Computed values

When Cs2TlBiF6 (P-3m1, #164) is calculated with r²SCAN, the cell volume per atom is 27.2 Å³ per atom. In experiments on Cs2TlBiF6 (Fm-3m), the volume is 23.01 Å³/atom (diffraction).
When Fe3Co2 (R-3m, #166) (double counting: fixed, kelvin: 600) is calculated with PBEsol+DMFT at 600 K with a fixed double counting, the share of the density of states projected onto magnetic ions at the poorer gap edge in dynamical mean-field theory (0 if there is no gap or a wide band sets it) is 0.0 %.
When wurtzite indium(III) nitride (P6_3mc, #186) (+1.5% biaxial strain in the (0001) plane) is calculated with GFN1-xTB (tight binding), the cell volume per atom is 17.7 Å³ per atom. Experiment gives unstrained InN (P63mc) a volume of 15.39 Å³/atom (diffraction).
We ran rev-vdW-DF2 on moschelite (HgI) (I4/mmm) and found that its volumetric mass density is 7.62 g/cm³. Experiment gives it a density of 7.7 g/cm³ (tetragonal).
We ran r²SCAN on antifluorite magnesium stannide and found that its modulus of rigidity (G) is 36 GPa and its Young's modulus is 87 GPa. As measured, it has a shear modulus of 34.2 GPa (single crystal, isotropic average of measured single-crystal elastic constants).
When Ca2CuCl5 (C2/m, #12) is calculated with r2SCAN+rVV10, the volumetric mass density is 2.44 g/cm³ and the E_coh per atom is 4.07 eV/atom.
We ran HSE on GaBAs2 (P-4m2) and found that its theoretical band gap Eg is 1.13 eV.
When Ti3ZrN4 (P-6m2, #187) is calculated with r²SCAN, the cell volume per atom is 10.1 Å³ per atom.
We ran PET-OMAD-S (machine-learned potential) on rutile SnO2 (P42/mnm) and found that its cell volume per atom is 12.2 Å³ per atom. Measurements on SnO2 (P42/mnm) find a volume of 11.92 Å³/atom (diffraction).
We ran r²SCAN on AgPbSI (P3m1) and found that its cell volume per atom is 30.2 Å³ per atom.
We ran r²SCAN on HfNbSnB (P-6m2) and found that its cell volume per atom is 17.4 Å³ per atom.
We ran r²SCAN on GdPd6Bi (P4/mmm) and found that its modulus of rigidity (G) is 50 GPa and its Young's modulus is 135 GPa.
We ran r2SCAN+rVV10 on HfMoI7 (Cm, #8) and found that its cell volume per atom is 38.0 Å³ per atom.
We ran rev-vdW-DF2 on boron nitride (P-6m2, #187) (remark: doubtful) and found that its hole effective mass (harmonic mean over directions) is 0.918 m0.
When CoAl (Pm-3m) (on the lattice of IrAl) is calculated with LDA, the total magnetic moment per atom is 0.00 μ_B/atom.
When rock-salt lithium fluoride (+1% biaxial strain in the (111) plane) is calculated with PBEsol0, the theoretical band gap Eg is 11.90 eV. As measured, unstrained LiF (NaCl structure, Fm-3m) has a band gap of 13.6 eV.